When BaMgPt2In (I-4m2) is calculated with PET-OMat-S (machine-learned potential), the energy of formation is -0.74 eV/atom.
We ran hybrid DFT (HSE06) on LiCuInGaTe₄ (I4̄) and found that its energy of formation is -0.58 eV/atom.
We ran r2SCAN+rVV10 on Fm-3m K2SiF6(110) on Fd-3m La2Hf2O7(110) and found that its work of separation is 0.40 J/m², its shortest distance across is 2.49 Å and its interface dipole is 0.06 eV.
We ran DFT (r2SCAN) on Rh₂FeAl (P4/mmm) and found that its states at the Fermi level is 0.27 per eV per atom.
We ran DFT (r2SCAN) on Pu₃SnC (Pm3̄m) and found that its mean Bader basin volume (Pu) is 22.6 Å³, its mean Bader basin volume (Sn) is 37.2 Å³ and its mean Bader basin volume (C) is 13.5 Å³.
When CaCu2C2 (Fddd) (on the lattice of CaRu2C2) is calculated with DFT (r2SCAN), the density of states within about 0.2 eV of the Fermi level is 0.548 states/eV per atom.
When the (110) facet of cubic Laves phase CaPt₂ (top layer a half layer of Pt, then CaPt) is calculated with DFT (r2SCAN), the outer atoms move out from slab middle (Pt) is -0.19 Å.
When Hf4ZrC4 (C2/m) is calculated with r2SCAN with the coupling to phonons, the Sommerfeld coefficient γ in r2SCAN is 6.23 mJ/(mol K²).
We ran DFT (r2SCAN) on the (301) surface of Ni5Pt4 (I4/mmm) and found that its adsorption energy of F by r2SCAN is -0.51 eV.
When CsAcMnS₄ (P2₁/m) is calculated with r2SCAN+rVV10, the mean electron mass is 19.00 m_e.
When the (110) facet of AgCuAu₂Sn₂ (Cmme) (film 5.3 angstroms in thickness) is calculated with DFT (r2SCAN), the surface energy is 0.62 J/m2.
We ran hybrid DFT (HSE06) on BaSr₄Te₅ (I4/mmm) and found that its calculated least direct gap is 2.36 eV and its calculated band gap with spin-orbit coupling is 2.03 eV.
We ran DFT (r2SCAN) on TaWAl₂ (Pm) and found that its elastic constant (C46) is -32.0 GPa.
We ran r2SCAN + SOC on Sb₂Te₃ (C2/m) (remark: The undoped crystal's own electrons and holes change the coefficient by 10 μV/K or more up to 10¹⁹ per cm³ at 600 K and up to 10²⁰ at 900 K, and the second set's often at heavier doping and lower temperature too. Those values, of which some even have their sign reversed, hang on the gap, and on giving electrons and holes the same relaxation time. r2SCAN usually makes a gap too narrow. HSE06 gives these bands a gap of 0.38 eV) and found that its undoped conductivity over relaxation time (third, 300 K) is 0.0084 ×10¹⁸ per Ω m s, its undoped conductivity over relaxation time (third, 600 K) is 0.37 ×10¹⁸ per Ω m s and its undoped conductivity over relaxation time (third, 900 K) is 1.7 ×10¹⁸ per Ω m s.
We ran DFT (r2SCAN) on the (111̄) facet of Cu₂HgSiTeS₃ (Cm) (top layer a half layer of Hg, then S) and found that its mean surface energy is 0.39 J/m² and its mean tensile surface stress averaged over directions is 0.0 N/m.
When Sn (100)/NiSi (210) is calculated with r2SCAN+rVV10, the work of separation is 1.73 J/m², the work of adhesion (at most twice the metal's surface energy) is 1.19 J/m², the contact angle is 0 degrees and the spacing is 1.63 Å.
When MnBPO₄(OH)₂ (P3₁21) is calculated with r2SCAN+U, the electron mass (in the ab plane) is 0.56 m_e and the electron mass (along c) is 0.57 m_e.
When the (0001) facet of RbScO₂ (R3̄m) is calculated with DFT (r2SCAN), the surface energy is 0.62 J/m2.
When a H dopant on a N site (HN) in amorphous Si₄N₂O₅ (mean across sites, Fermi energy at the valence band edge, with molecular H₂ and molecular N₂ as reference states) is calculated with hybrid DFT (HSE06) (remark: this method failed its lab check in oxides; a learned potential made the glass; HSE06 spreads holes too much in silica; a lower structure may be missing), the formation energy (charge +2) is -0.38 eV, the formation energy (charge +1) is 1.72 eV and the formation energy (charge 0) is 3.35 eV.
We ran DFT-PBEsol on HgMg4SSe4 (R3m) and found that its volume is 25.9 Å³/atom.
When PbBi2Nb2O9 (Cmc21) is measured, the optical gap is 2.88 eV (at an unstated temperature, by diffuse reflectance, on a powder). When PbBi2Nb2O9 (Cmc21) is calculated with DFT (r2SCAN), the calculated band gap is 2.72 eV.
When YNbAl₄ (F4̄3m) is calculated with DFT (r2SCAN), the wavelength (dip in reflectance) is 460 nm and the reflectance (dip in reflectance) is 54 %.
When Rb2KUBr8 (P2/m) is calculated with hybrid DFT (HSE06), the sizes of the largest moments within atomic spheres (U) is 1.17 μB.
We ran r2SCAN+U on RbCuPdF₅ (Imma) and found that its electrons per atom (filled shells, Rb 4p) is 6.0, its band centre from the valence band top (filled shells, Rb 4p) is -9.94 eV, its electrons per atom (filled shells, Cu 3d) is 9.1, its band centre from the valence band top (filled shells, Cu 3d) is -4.98 eV, its electrons per atom (filled shells, Pd 4d) is 8.4 and its band centre from the valence band top (filled shells, Pd 4d) is -2.34 eV.
When the (201̄) facet of PrPt₈P₂ (C2/m) is calculated with DFT (r2SCAN), the work function is 5.35 eV.
We ran r2SCAN + SOC on KCuMnCl₆ (C2) and found that its spin magnetisation is 0.25 T.
When Magnéli phase V₄O₇ is calculated with r2SCAN+U shifted to the HSE06 gap, the calculated onset above band gap is 0.13 eV, the onset of direct absorption at 10 per μm is 1.85 eV, the direct absorption at 589 nm is 20 per μm and the efficiency of an ideal solar cell 0.5 μm thick by direct absorption is 26.7 %.
When HfRhZn₁₁ (C2/m) is calculated with DFT (r2SCAN), the nearest neighbours (Zn–Zn) is 2.51 Å, the nearest neighbours (Rh–Zn) is 2.52 Å and the nearest neighbours (Hf–Zn) is 3.02 Å.
We ran DFT (r2SCAN) on PbSn2ZnS4 (Cm) and found that its mean distance from S to its nearest neighbour is 2.408 Å.
When SrNbH₅ (Pnnm) is calculated with DFT (r2SCAN), the mean Bader charge (Sr) is 1.54 e, the mean Bader charge (Nb) is 1.38 e and the mean Bader charge (H) is -0.58 e.
We ran Meep, on r2SCAN+U on Sr₃TiRuO₇ (I4mm) and found that its wire-grid extinction ratio at 248 nm is 18.6 dB and its wire-grid transmittance at 248 nm is 52 %.
When TbH3 (P-3c1) is calculated with DFT (r2SCAN), the mean Bader basin volume (Tb) is 15.2 Å³ and the mean Bader basin volume (H) is 7.9 Å³.